Computed values

3R-TaS2 (R3m), sheet, 3 layers by PBE+D3(BJ) → cleavage energy 0.57 J/m²
Rb2Mn3SnAs4 (C222) by r²SCAN+rVV10 → formation energy -0.55 eV atom⁻¹
K6AsI3 (P-31c) by GGA-PBE → ρ_calc 2.19 g/cm³, cohesive energy Ec 2.18 eV atom⁻¹
Tl2ScSe2 (#166), wavelength: 633, thickness: 10 by PBE, from the optical spectrum → plasma frequency ωp of the free electrons 2.43 eV
PbTa2O6 (#193) by r2SCAN meta-GGA → calculated electronic band gap 3.22 eV
YTaSe4 (#13) by HSE06@PBE → calculated minimum direct band gap 1.614 eV
NaFe2O3 (#2) by r2SCAN meta-GGA → net spin moment 0.01 μB/atom
LuRh3 (#221) by r2SCAN meta-GGA → lowest principal plasma energy 5.86 eV, α_sol (flat surface) 27 %, localised surface plasmon Q factor (−ε1/ε2) for 633 nm light 0.91, reflectance R at λ = 633 nm 75 %, visible light transmittance of a film 10 nm thick 20 %
SrLaDyMgS5 (#36) by GGA-PBE → formation energy -1.99 eV atom⁻¹
Bi3O3(OH)F2 (#8), non-spin-polarized by r2SCAN meta-GGA → ρ_calc 8.00 g/cm³, cohesive energy Ec 3.83 eV atom⁻¹
fluorite CdF2 by GGA-PBEsol → lowest zone-centre optic mode frequency (negative when imaginary) 218.2 cm⁻¹, average κL at 300 K 3.901 W/m·K, average κL at 300 K (isotopically pure) 3.911 W/m·K [observed: thermal conductivity = 4.4 W/(m K) (300 K, steady-state longitudinal heat flow)]
ScGaAlN3 (#107), -1% isotropic strain within the (001) plane by revPBE → calculated electronic band gap 0.90 eV
Cs3AuGe4 (#59), temperature: 300 by r2SCAN meta-GGA → highest principal lattice thermal conductivity (LTC) at 300 K from an r2SCAN phonon BTE calculation 0.57 W/m·K, smallest principal value of the lattice thermal conductivity tensor at 300 K from the Boltzmann transport equation with r²SCAN 0.28 W/m·K, anisotropy factor κ_lat(max)/κ_lat(min) at T = 300 K from the BTE with the r2SCAN meta-GGA 2.02, r2SCAN-BTE orientationally averaged lattice thermal conductivity at 300 K in the isotopically pure limit 0.41 W/m·K, mean phonon Γ/ω (r2SCAN, 300 K) 6.1 %, off-diagonal share of κ_lat at 300 K with the r2SCAN meta-GGA 19 %
Cs2AgScCl6 (#164) by PET-OMat-S (machine-learned potential) → lowest zone-centre optic mode frequency (negative when imaginary) 27.01 cm⁻¹
HAlO2 (Cmc21), +0.8% biaxial strain in the (010) plane by PBE+D3(BJ) → static dielectric constant ε0 7.9
cubic K2LiAlF6 (Fm-3m) by r2SCAN meta-GGA → calculated electronic band gap 8.89 eV
CrNiAs (#189) by GGA-PBE → V/N 13.5 Å³ per atom [observed: volume = 13.09 Å³/atom (diffraction)]
LaPdBi (#194) by r²SCAN+rVV10 → ρ_calc 9.56 g/cm³, energy above the lowest-energy combination of other phases 63 meV/atom, cohesive energy Ec 4.77 eV atom⁻¹, DOS at the Fermi level 0.12 per eV per atom
SnZr3Ge4 (P-43m) by MACE-MPA-0 (machine-learned potential) → modulus of rigidity (Hill average) 3.82 GPa, Hill-averaged Young's modulus 11.19 GPa, C11 58.53 GPa, C12 51.28 GPa, C44 3.95 GPa, νH 0.465
ScTi3Mn2Fe6 (P3m1), double counting: fixed, kelvin: 600 by PBEsol+DMFT at 600 K with a fixed double counting → magnetic-ion PDOS normalized to the total DOS at the poorer DMFT gap edge (0 when the gap is absent or determined by a wide band) 0.0 %
cubic BAs (F-43m), +1.5% uniaxial strain along [111] by PBE+D3(BJ) → calculated minimum direct band gap 3.021 eV [observed: unstrained BAs (zinc blende, F-43m): smallest direct gap = 4.12 eV (300 K, spectroscopic ellipsometry)]
Ra3FeO5 (Ibam) by r2SCAN meta-GGA → highest magnetic moment on any atom 2.83 μ_B, μ_0M_s 0.00 T, lowest energy among non-FM spin configurations, referenced to FM -2 meV per magnetic atom
SrCu2O2 (#141) by r2SCAN meta-GGA → ρ_calc 5.61 g/cm³, energy above the lowest-energy combination of other phases 29 meV/atom, cohesive energy Ec 4.58 eV atom⁻¹ [observed: density = 5.51 g/cm³ (single crystal, direct density measurement)]
NaLiS2 (#194) by r2SCAN meta-GGA → ε∞ 3.90, lowest zone-centre optical mode frequency -53 cm⁻¹, max. Gamma-point phonon frequency (incl. LO/TO splitting) 487 cm⁻¹
stishovite (SiO2) (P42/mnm) by GGA-PBE → ρ_calc 4.13 g/cm³, energy above the lowest-energy combination of other phases 198 meV/atom, cohesive energy Ec 6.19 eV atom⁻¹ [observed: density = 4.3 g/cm³ (stishovite, approximate value), cohesive energy = 1809.7 kJ/mol (stishovite, 298 K, enthalpy of atomisation from thermochemical data)]
Li4CeSn2 (#166) by DFT-LDA → V/N 20.4 Å³ per atom
SnSb2Te4 (I-4m2), on the lattice of GeSb2Te4 by GGA-PBEsol → calculated electronic band gap 0.00 eV
half-Heusler HfNiSn (#216) by GGA-PBEsol → lowest zone-centre optic mode frequency (negative when imaginary) 173.1 cm⁻¹, average κL at 300 K 18.73 W/m·K, average κL at 300 K (isotopically pure) 19.47 W/m·K [observed: thermal conductivity = 12 W/(m K) (300 K)]
LiMnO4 (Cmcm) by r2SCAN meta-GGA → ρ_calc 2.93 g/cm³, cohesive energy Ec 4.20 eV atom⁻¹
ReAlGe (#129) by r2SCAN meta-GGA → shear modulus μ 161.8 GPa, Young's modulus E 384 GPa
DyBiO3 (#161) by HSE06 hybrid DFT (remark: 4f levels left out) → calculated direct gap Eg^dir 4.51 eV
CaPbTi2O6 (#99), Al(Pb), 1-in-4 replacement by GGA-PBE (remark: doubtful: the moment doesn't fit the electron count, so bands are partly filled on this k-mesh) → net μ_spin per cell 0.785 μ_B, largest local spin magnetic moment μ_spin 0.130 μ_B